Mn2NbGa (No. 123)
functional: r2SCAN
E_hull: 84 meV/atom
cohesive energy Ec: 4.09 eV/atom
total DOS at the Fermi energy: 0.58 per eV per atom
band-structure Sommerfeld coefficient γ_band: 5.48 mJ/(mol K²)
ρ: 7.45 g/cc

SrPt4Ge12 (Im-3)
functional: r2SCAN
superconducting gap parameter Δ: 1.3 meV
spread in the pairing gap Δ: 18 %
London penetration depth λL: 80 nm
superconducting coherence length: 32 nm
phonon-enhanced Sommerfeld coefficient: 42 mJ/(K² mol of formula units)
total DOS at the Fermi level (both spins): 0.51 per eV per atom
experiment: Sommerfeld coefficient 41 mJ/(mol K²) (filled skutterudite, specific heat)

Zn5Se4S (R3m)
functional: r2SCAN
constant-volume heat capacity at 50 K: 77 J/(mol K)
constant-volume heat capacity at 100 K: 158 J/(mol K)
constant-volume heat capacity at 200 K: 218 J/(mol K)
constant-volume heat capacity at 298 K: 234 J/(mol K)
constant-volume heat capacity at 600 K: 246 J/(mol K)
constant-volume heat capacity at 1000 K: 248 J/(mol K)

dicobalt silicide (Co2Si) (No. 225), (001)-plane biaxial strain: +2%, cell clamped out of plane
functional: PBEsol+DMFT
electronic specific heat coefficient Cel/T: 19.281 mJ/(mol K²)

Ba3Sr3Ca8 (No. 12)
functional: r2SCAN
E_hull: 20 meV/atom
cohesive energy Ec: 2.00 eV/atom
total DOS at the Fermi energy: 0.71 per eV per atom
band-structure Sommerfeld coefficient γ_band: 23.4 mJ/(mol K²)
ρ: 2.33 g/cc

Ba3Fe2RuO9 (P-3m1)
functional: r²SCAN+U
E_hull: 7 meV/atom
total DOS at the Fermi energy: 0.44 per eV per atom
band-structure Sommerfeld coefficient γ_band: 15.5 mJ/(mol K²)
ρ: 6.52 g/cc

U2Ni3PtSi4 (No. 115)
functional: r2SCAN
E_hull: 2 meV/atom
cohesive energy Ec: 5.69 eV/atom
total DOS at the Fermi energy: 0.65 per eV per atom
band-structure Sommerfeld coefficient γ_band: 15.2 mJ/(mol K²)
ρ: 10.31 g/cc
formation energy with SOC: -0.775 eV/atom

niobium diarsenide (NbAs2) (No. 12)
functional: PBEsol+DMFT
electronic specific heat coefficient Cel/T: 0.549 mJ/(mol K²)
experiment: Sommerfeld coefficient 0.45 mJ/(mol K²) (from the specific heat, on a single crystal)

CsCl-type NbRu
functional: PBEsol+DMFT
electronic specific heat coefficient Cel/T: 9.970 mJ/(mol K²)

Nb5VN3 (No. 8)
functional: PBEsol+DMFT
electronic specific heat coefficient Cel/T: 11.619 mJ/(mol K²)

Rb4CdBr6 (No. 167)
functional: r²SCAN+rVV10
vibrational contribution to the entropy at 50 K: 122 J/(mol K)
vibrational contribution to the entropy at 100 K: 271 J/(mol K)
vibrational contribution to the entropy at 200 K: 448 J/(mol K)
vibrational contribution to the entropy at 298 K: 554 J/(mol K)
vibrational contribution to the entropy at 600 K: 745 J/(mol K)
vibrational contribution to the entropy at 1000 K: 884 J/(mol K)

Ho5Bi3 (No. 62)
functional: r²SCAN+rVV10
E_hull: 0.0 meV/atom
total DOS at the Fermi energy: 0.66 per eV per atom
band-structure Sommerfeld coefficient γ_band: 12.40 mJ/(mol K²)
ρ: 10.63 g/cc
total mag. moment w/o 4f contribution: 0.19 μB per formula unit
formation energy with SOC: -0.825 eV/atom